Calculated properties

A random alloy of PbZr0.75Hf0.25O3 (space group Pbam, No. 55) was studied in DFT-HSE06, where its E_g to the CB edge at the BZ-boundary k-point (0.5, 0, 0) equals 4.09 eV.

FeNi3(110) deposited on beryllium selenide (110) was studied in r2SCAN+rVV10 with HSE06 band edges (remark: this method failed a lab check: a barrier's change between two metals on one substrate), where its electron barrier height equals 1.81 eV and its hole barrier height equals 1.53 eV.

O on F's site in ZnTaO3F (space group P-1) was studied in r2SCAN with HSE06 band edges (remark: further charges may be stable), where its (0/1-) level relative to the valence band maximum equals 1.63 eV and its (0/1-) level's depth below the conduction band minimum equals 4.35 eV.

rhombohedral ScIn2AlN4 (space group R-3m, No. 166) (+3.6% biaxial strain in the (0001) plane) was studied in DD-PBE0, where its theoretical direct band gap equals 2.309 eV.

orthorhombic YRh2In5 (space group Immm, No. 71) was studied in DFT-r2SCAN, where its enthalpy of formation equals -0.46 eV per atom.

tetragonal ordered Mg4In2.5Ga0.5 (space group I-4, No. 82) was studied in DFT-r2SCAN, where its optical reflectivity R at 450 nm equals 83 %, its optical reflectivity R at 550 nm equals 83 %, its optical reflectivity R at 633 nm equals 83 % and its optical reflectivity R at 650 nm equals 83 %.

Within r2SCAN with HSE06 band edges, an Al-on-Mg substitution in trigonal Mg4Nb2O9 (space group P-3c1, No. 165) (site 4d at 1/3 2/3 0.31, in the growth that favours it most) (remark: further charges may be stable) is found to have an E_f(q = +1, E_F = E_VBM) of -3.40 eV and an E_f(q = 0, E_F = E_VBM) of 0.84 eV.

SrCaFeSnO6 (space group F-43m) was studied in DFT-r2SCAN, where its Curie temperature equals 358 K, its mean-field ordering temperature equals 470 K, its Weiss temperature equals 470 K and its magnon bandwidth equals 90 meV.

monoclinic BiGaCl4 (space group C2/c, No. 15) was studied in r2SCAN+rVV10 shifted to the HSE06 gap, where its absorption threshold for vertical transitions at α = 1 μm⁻¹ equals 3.69 eV, its theoretical absorption onset relative to the band gap equals 0.19 eV, its absorption threshold for vertical transitions at α = 10 μm⁻¹ equals 3.94 eV, its direct contribution to the absorption coefficient at 589 nm equals 0.00 per μm and its photovoltaic efficiency limit of a 0.5 μm film from direct optical transitions equals 0.6 %.

Within DFT-r2SCAN, rhombohedral Li4Y3BiS8 (space group R-3m, No. 166) is found to have a convex hull distance ΔE_hull of 3 meV atom⁻¹, a cohesive energy (E_coh) of 4.59 eV per atom, a ρ of 3.80 g/cm3 and a SOC-corrected formation energy of -1.778 eV per atom.

orthorhombic SrSiAsP (space group I212121, No. 24) was studied in DFT-PBEsol, where its longitudinal wave velocity of the polycrystalline aggregate equals 4.657 km/s, its polycrystalline transverse sound velocity equals 2.452 km/s and its Debye temperature derived from elastic moduli equals 285.1 K.

Within DFT-r2SCAN, trigonal Ta6CN (space group P-31c, No. 163) is found to have a net magnetization of 0.00 μ_B/atom.

Within DFT-r2SCAN, monoclinic NaBS4O14 (space group P21/c, No. 14) is found to have a cell volume per atom of 14.3 Å³ per atom.

monoclinic bismuth oxide (Bi2O3) (space group C2, No. 5) was studied in DFT-r2SCAN, where its bulk modulus K equals 34 GPa. When Bi2O3 (alpha, monoclinic, P21/c) is measured, the bulk modulus is 85.4 GPa (powder, 300 K, high-pressure synchrotron XRD).

Within DFT-r2SCAN, orthorhombic SrAg2Zn10 (space group Fmmm, No. 69) is found to have a C_abs/V of a small sphere in water (400–700 nm) of 12 μm²/μm³ and a C_abs/V of a small sphere in water (700–1350 nm) of 2.6 μm²/μm³.

The F-P pair (F_O–P_Si) in tetragonal zirconium silicate (ZrSiO4) (space group I41/amd, No. 141) was studied in DFT-r2SCAN, where its (2+/0) level relative to the valence band maximum equals 3.03 eV.